r²SCAN+rVV10 run on rubidium thallium gold selenide RbTlAu2Se2 (Amm2, #38) finished: bulk modulus B = 18.8 GPa
r2SCAN meta-GGA run on silver indium telluride AgInTe2 (I-42m, #121) finished: electron band mass = 0.21 m_e
r²SCAN shifted to the HSE06 gap with spin–orbit coupling run on thallium zinc bromide Tl2ZnBr4 (P2_1/m, #11) finished: refractive index n (λ → ∞) = 2.10, high-frequency relative permittivity = 4.41, real refractive index (589 nm) = 2.19, Δn (long-wavelength limit) = 0.102, 589 nm birefringence = 0.121, V-number = 17
r2SCAN meta-GGA run on magnesium gold arsenide MgAu5As (P4/mmm, #123) finished: formation enthalpy = -0.14 eV/atom
r2SCAN meta-GGA run on intermetallic Fe3CuAl4 (P4/mmm, #123) finished: electronic DOS at the Fermi energy = 0.47 per eV per atom
r²SCAN+U run on iron oxide Fe4O5 (Cmcm, #63) finished: one-dimensional rms displacement of Fe atoms at 298 K = 0.072 angstrom, one-dimensional rms displacement of O atoms at 298 K = 0.076 angstrom
r2SCAN meta-GGA run on barium rhodium fluoride BaRhF5 (P2_12_12_1, #19) finished: electron band mass = 5.50 m_e
r²SCAN+rVV10 run on Ba4NS (C2/m, #12) finished: relative change in magnetic moment per unit volumetric strain, (dM/M)/(dV/V) = -1.41, bulk modulus B = 18.7 GPa
r2SCAN meta-GGA run on LaYNb (P4/nmm) finished: magnetic moment = 0.13 μ_B/atom
r2SCAN meta-GGA run on ordered Mg0.75Zn0.25Au (P4/mmm, #123) finished: average net Bader charge per Mg atom = 1.62 e, average net Bader charge per Au atom = -1.36 e, average net Bader charge per Zn atom = 0.56 e
r2SCAN meta-GGA run on hexagonal HfB2 finished: V/N = 9.9 Å³/atom; vs measured: volume = 9.90 Å³/atom (diffraction)
HSE06 hybrid DFT run on Al2FeCa2Si4BO16 (P-1, #2) finished: calculated E_gap = 2.54 eV
r2SCAN meta-GGA run on W10Si3B3 (Fmm2, #42) finished: formation enthalpy = -0.18 eV/atom
r²SCAN+rVV10 run on rubidium selenide Rb2Se3 (Cmc2_1, #36) finished: Rb-projected ⟨ωph⟩ = 75 cm⁻¹, Se-projected ⟨ωph⟩ = 118 cm⁻¹
r2SCAN meta-GGA run on cobalt nickel silicide CoNi7Si8 (P-1, #2), (01-1) slab, top layer Si, then Ni, Ni, Si, Ni, Si, Si and Co finished: vacuum work function = 4.78 eV
r2SCAN meta-GGA run on NiPt2Ag (R3m) finished: optical absorption per unit volume of a small spherical particle in water between 400 and 700 nm = 18 μm²/μm³, optical absorption per unit volume of a small spherical particle in water between 700 and 1350 nm = 3.7 μm²/μm³